DFT (r2SCAN) run on Sc4HfN5 (Immm) finished: elastic constant (C11) = 467 GPa, elastic constant (C12) = 110 GPa, elastic constant (C13) = 99.5 GPa, elastic constant (C22) = 472 GPa, elastic constant (C23) = 111 GPa, elastic constant (C33) = 458 GPa
DFT (r2SCAN) run on Nb-W compound NbW8 (I4/mmm) finished: nearest neighbours (W–W) = 2.71 Å, nearest neighbours (Nb–W) = 2.78 Å
DFT (r2SCAN) run on copper manganese titanium sulfide (CuMnTiS4) (Imma) finished: shear modulus = 34.4 GPa, Young's modulus = 91.3 GPa, Poisson ratio = 0.33, density = 3.94 g/cm³, hydrostatic bulk modulus = 88.0 GPa, universal anisotropy index = 0.54
GW (G₀W₀@r²SCAN) run on In2SeS2 (P-3m1) finished: calculated least direct gap = 1.68 eV, quasiparticle weight at valence top = 0.74, quasiparticle weight at conduction bottom = 0.79, calculated band gap with spin-orbit coupling = 1.23 eV, calculated least direct gap with spin-orbit coupling = 1.66 eV
DFT (r2SCAN) run on Cu2Al2Se3S (C2), (110) surface plane, outermost layer Cu, subsurface Se, from the bulk band edges finished: surface ionization energy = 5.2 eV
r²SCAN+rVV10 run on barium gold bismuth phosphide (BaAu2BiP) (P21/m) finished: absorption of a small sphere in water (400 to 700 nm) = 15 μm²/μm³, absorption of a small sphere in water (700 to 1350 nm) = 8.5 μm²/μm³
r²SCAN+rVV10 run on alpha-TiNBr finished: vibrational free energy (50 K) = 57 meV/atom, vibrational free energy (100 K) = 55 meV/atom, vibrational free energy (200 K) = 42 meV/atom, vibrational free energy (298 K) = 20 meV/atom, vibrational free energy (600 K) = -83 meV/atom, vibrational free energy (1000 K) = -275 meV/atom
hybrid DFT (HSE06) run on sodium lead uranium sulfide (Na2PbUS4) (P2/m) finished: calculated band gap = 2.3 eV
DFT-PBEsol run on Mg-Ta-Au compound MgTaAu2 (P4/mmm) finished: formation energy = -0.3 eV per atom
mBEEF run on Pt-Al compound PtAl3 (Pnma), (100) surface plane, slab thickness = 6.8 Å (remark: doubtful: it includes the strain energy of another functional's geometry) finished: surface energy = 1.4 J/m²
r²SCAN + spin-orbit coupling run on thorium gold silicide (ThAu2Si2) (I4/mmm), electron transport (remark: The undoped crystal's own electrons and holes change the coefficient by 10 μV/K or more up to 10²¹ per cm³ at 300 K, up to 10²¹ at 600 K and up to 10²¹ at 900 K, and the second set's often at heavier doping and lower temperature too. Those values, of which some even have their sign reversed, hang on the overlap, and on giving electrons and holes the same relaxation time. r2SCAN can close a real gap) finished: Seebeck coefficient at 900 K (doping 1e+18 per cm³) = 3 μV/K, Seebeck coefficient at 900 K (doping 1e+19 per cm³) = 3 μV/K, Seebeck coefficient at 900 K (doping 1e+20 per cm³) = 3 μV/K, Seebeck coefficient at 900 K (doping 1e+21 per cm³) = 4 μV/K
r²SCAN+rVV10 run on Mg4TeSe3 (R3m) finished: rms displacement at 298 K (Mg, c) = 0.129 Å, rms displacement at 298 K (Mg, perpendicular to c) = 0.130 Å, rms displacement at 298 K (Te, c) = 0.126 Å, rms displacement at 298 K (Te, perpendicular to c) = 0.129 Å, rms displacement at 298 K (Se, c) = 0.119 Å, rms displacement at 298 K (Se, perpendicular to c) = 0.117 Å
hybrid DFT (HSE06) run on Y3Al3Cr2O12 (Ia-3d) finished: calculated least direct gap = 5.02 eV
DFT (r2SCAN) run on niobium tungsten osmium oxide (Nb40W8Os16O) (P-4m2), ISPIN = 1 finished: calculated band gap = 0.0 eV
DFT (r2SCAN) run on Fe-Cu compound FeCu3 (P4/mmm) finished: mean Bader basin volume (Fe) = 11.5 Å³, mean Bader basin volume (Cu) = 11.7 Å³
hybrid DFT (HSE06) run on PON (I212121) finished: calculated band gap = 6.7 eV
HSE06 + spin-orbit coupling run on rock-salt YP (Fm-3m), holes finished: Seebeck coefficient at 300 K (doping 1e+18 per cm³) = -9 μV/K, Seebeck coefficient at 300 K (doping 1e+19 per cm³) = -9 μV/K, Seebeck coefficient at 300 K (doping 1e+20 per cm³) = -3 μV/K, Seebeck coefficient at 300 K (doping 1e+21 per cm³) = 18 μV/K
DFT (r2SCAN) run on Hf-Pt-Al compound HfPtAl (P-62m) finished: states at the Fermi level per eV per atom of its element (Hf 5d) = 1.03, states at the Fermi level per eV per atom of its element (Pt 5d) = 0.26, states at the Fermi level per eV per atom of its element (Al 3p) = 0.45
HSE06+D3 run on Cd5Te4Se (P3m1) finished: calculated least direct gap = 1.23 eV, calculated band gap with spin-orbit coupling = 0.94 eV, density = 5.92 g/cm³, energy above competing phases = 16 meV/atom; vs observed: Cd5Te4Se (alloy, F-43m): band gap = 1.43 eV (photoluminescence)
AM05 run on V-Mn compound V2Mn3 (I4/mmm), lattice parameters set to V2Ru3 values (remark: doubtful) finished: magnetic moment = 0.4 μB per atom
DFT (r2SCAN) run on scandium titanium tin nitride (ScTiSnN) (P63mc) finished: states at Fermi level with spin-orbit coupling = 0.46 per eV per atom
r²SCAN+rVV10 run on AgSe2O5 (C2/c) finished: energy above hull = 6 meV/atom, cohesive energy = 3.52 eV/atom, density = 4.82 g/cm³
DFT (r2SCAN) run on LaB2C2 (I4/mcm) finished: absorption of a small sphere in water (400 to 700 nm) = 16 μm²/μm³, absorption of a small sphere in water (700 to 1350 nm) = 19 μm²/μm³
SevenNet-0 (machine-learned potential) run on Sn2ClF5 (I4mm) (remark: without LO-TO splitting) finished: highest zone-center phonon = 531 cm⁻¹